Computed values

* stishovite (silicon dioxide) (No. 136): PBEsol volume 7.9 Å³/atom [observed: volume 7.75 Å³/atom (diffraction)]
* FePt6In (P4/mmm): r2SCAN nearest neighbours (Fe–Pt) 2.73 Å, nearest neighbours (Pt–Pt) 2.73 Å, nearest neighbours (Pt–In) 2.79 Å
* crystalline CuTa on amorphous Al2O3 with 2 O/nm² between them: r2SCAN with HSE06 band edges (remark: a learned potential made the glass; doubtful) hole barrier 4.25 eV
* fergusonite holmium tantalate (No. 15), V_Ta, in the growth that favours it most: r2SCAN with HSE06 band edges formation energy with Fermi level at valence band top (charge +3) 2.82 eV, formation energy with Fermi level at valence band top (charge +2) 2.81 eV, formation energy with Fermi level at valence band top (charge 0) 5.46 eV, formation energy with Fermi level at valence band top (charge -1) 7.50 eV, formation energy with Fermi level at valence band top (charge -2) 10.04 eV, formation energy with Fermi level at valence band top (charge -5) 17.74 eV
* Li4TaNb3O12 (R3), W on Ta's site: DD-RSH-CAM zero phonon line (hole capture at charge 0) 4.68 eV, relaxation energy (hole capture at charge 0) 1.17 eV, mean phonon energy (hole capture at charge 0) 91 meV, lower bound on the Huang Rhys factor (hole capture at charge 0) 12.9, classical barrier to nonradiative capture (hole capture at charge 0) 2.64 eV, emission peak if radiative (hole capture at charge 0) 3.51 eV
* triclinic K₂Fe(SO₄)₂·2H₂O (No. 2): r2SCAN+U shear modulus 17.6 GPa, Young's modulus 45.4 GPa, Poisson ratio 0.29, density 2.70 g/cm³, hydrostatic bulk modulus 32.4 GPa, universal anisotropy index 1.3
* orthorhombic Cu3 O6 Se1 (No. 36): r2SCAN density 5.18 g/cm³
* CaMnIn2Cl6 (R-3): HSE06 sizes of the largest moments within atomic spheres (Mn) 4.49 μB